Computed values

Compound, Symmetry, System, Method, Remark, Computed band gap [eV], experiment
MgZnTiO4, No. 91, -, HSE, -, 4.51, -
ScVO2Br2, Pmm2, -, HSE, -, 2.65, -
Cs2PoBr6, No. 225, -, HISS, -, 3.55, -
rhombohedral yttrium oxide fluoride, -, -, r²SCAN, -, 5.49, band gap 7.2 eV (powder)
NbW2Mo3Co7, R3m, "-3.6% biaxial strain in the (0001) plane, other dimensions held", GGA-PBEsol, -, 0.00, -
MgCdY6Zn4, No. 123, -, LDA, -, 0.00, -
molybdic oxide, No. 63, -, r²SCAN+rVV10, -, 0.34, "MoO3 (orthorhombic layered, Pnma): band gap 3.0 eV"
ScIn4N5, No. 87, -, MN12-SX, -, 1.09, -
Nd3AgSiSe7, No. 173, -, an optimally tuned hybrid, 4f levels left out, 2.58, -
Hg2ReBr8, C2/m, -, HSE, -, 2.14, -
Sc3CdN, Pm-3m, -, HSE, -, 0.00, -
SmTbGeCl2, P3m1, -, HSE, 4f levels left out, 0.37, -
BaRh2Si9, C2/c, -, HSE, -, 0.35, -
GeBi2Te4, No. 166, "uniaxial [1-100] strain of +1.5%, laterally clamped", HSE, -, 1.03, unstrained GeBi2Te4 (R-3m): band gap 0.2 eV (0 K)
Na2Cr2HfS6, No. 12, -, HSE, -, 2.57, -
CeZrSe4, No. 12, -, HSE, -, 1.53, -
Y2RuInC, No. 123, -, r²SCAN, -, 0.00, -
In2Al4P3Sb3, P3m1, -3% biaxial strain in the (0001) plane, SCAN0, -, 0.78, -
Hf3MoN3, R3m, at 3 GPa, r²SCAN, -, 0.00, -
HgGaO2, No. 12, -, r²SCANh, -, 1.98, -
Sr8Sb4SeS, No. 82, -, HSE, -, 1.70, -
Nb2AuC, No. 166, +1.5% (10-10) biaxial strain, HSE, -, 0.00, -
TaWN, P4/nmm, -, HSE, -, 0.00, -
SnSi3O8, No. 156, -, HSE, -, 5.22, -